Calculations on HgZn4Se2Te3 in R3m with DFT-HSE06 yield a V/N of 27.8 Å³/atom.
With rVV10, we obtain for BiSBr in P21/m ((100) plane strained biaxially by -0.8%) a V/N of 30.6 Å³/atom. In the lab, unstrained BiSBr (Pnma) shows a volume of 26.00 Å³/atom (diffraction).
With DFT-r2SCAN, we obtain for ReSi3 in Pm-3n (spin polarization neglected) a V/N of 13.2 Å³/atom.
With r2SCAN+rVV10, we obtain for CaTi8S16 in P-3m1 a V/N of 20.2 Å³/atom.
Calculations on Y2Pd4SnSi3 in Amm2 with optB88-vdW yield a V/N of 18.5 Å³/atom.
Calculations on CaAsO2Br in P21/m with DFT-r2SCAN yield a V/N of 18.9 Å³/atom.
Calculations on Ru2Sn3 in P-4c2 with DFT-r2SCAN yield a V/N of 19.1 Å³/atom. Experimentally, Ru2Sn3 (P-4c2) has a volume of 18.88 Å³/atom (diffraction).
Calculations on NiGaAl2 in Pnma with DFT-r2SCAN yield a V/N of 14.4 Å³/atom.
Calculations on Ta8Hg in I4/mmm (+1.6% uniaxial strain along [110]) with DFT-r2SCAN yield a V/N of 18.4 Å³/atom.
Calculations on Li3Sc5O8 in P-4m2 with DFT-r2SCAN yield a V/N of 10.1 Å³/atom.
With r2SCAN+rVV10, we obtain for InSn36Si38Sb in P3 (spin polarization neglected) a V/N of 26.9 Å³/atom.
With r2SCAN+rVV10, we obtain for Ba2HCl3 in Ibam a V/N of 26.8 Å³/atom.
With DFT-r2SCAN, we obtain for LiUO2(PO4) in P-1 a V/N of 14.7 Å³/atom.
With DFT-r2SCAN, we obtain for ordered Mg1.5Zn2.5Ag in P-1 a V/N of 16.6 Å³/atom.
With r2SCAN+U, we obtain for CoAl4B2O10 in P21/c a V/N of 8.3 Å³/atom.
With DFT-r2SCAN, we obtain for tetragonal scheelite BiVO4 a V/N of 12.7 Å³/atom. Measurements on BiVO4 (Pbcn) find a volume of 13.44 Å³/atom (diffraction).
With DFT-HSE06, we obtain for Cu2ScAlSe4 in I-42m ((001) plane strained biaxially by +1%) a V/N of 23.3 Å³/atom.
With DFT-r2SCAN, we obtain for C15 CaAl2 in Fd-3m a V/N of 21.2 Å³/atom. In the lab, it shows a volume of 21.49 Å³/atom (diffraction).
With r2SCAN+SOC, we obtain for chalcopyrite AgAlTe2 a V/N of 30.7 Å³/atom. Measurements on it find a volume of 29.31 Å³/atom (diffraction).
Calculations on RbTaWO6 in Imma with r2SCAN+rVV10 yield a V/N of 15.3 Å³/atom.
With r2SCAN+rVV10, we obtain for Li2ZnSe2 in P3m1 a V/N of 18.8 Å³/atom.
Calculations on BaInSnH in P3m1 with DFT-PBEsol yield a V/N of 25.4 Å³/atom.
Calculations on Cu5O2(SeO3)2Cl2 in P21/c with r2SCAN+U yield a V/N of 13.7 Å³/atom. Measurements on it find a volume of 14.04 Å³/atom (diffraction).
With DFT-r2SCAN, we obtain for NbCoB in P-62m a V/N of 11.0 Å³/atom.
With PET-MAD-S 1.6 (machine-learned potential), we obtain for AuNi2InSn4 in P-3m1 ((11-20) plane strained biaxially by +0.5%) a V/N of 20.8 Å³/atom.
Calculations on KOs2O6 in P-1 with DFT-r2SCAN yield a V/N of 12.4 Å³/atom. When KOs2O6 (Fd-3m) is measured, the volume is 14.25 Å³/atom (diffraction).
With DFT-HSE06, we obtain for Pb3Sn3SeS5 in Cm a V/N of 27.5 Å³/atom.
Calculations on ordered NaBeSb0.5As0.5 in P-6m2 ((1,1) superlattice) with DFT-r2SCAN yield a V/N of 20.9 Å³/atom.
With DFT-PBEsol, we obtain for SrCaCuAl in Cm a V/N of 30.3 Å³/atom.
With DFT-r2SCAN, we obtain for ZnGeF4 in P21/c a V/N of 14.4 Å³/atom.
With DFT-r2SCAN, we obtain for Nb3WMo in C2/m a V/N of 17.0 Å³/atom.
Calculations on Np3Se4 in I-43d with DFT-r2SCAN yield a V/N of 25.1 Å³/atom. As measured, it has a volume of 24.56 Å³/atom (diffraction).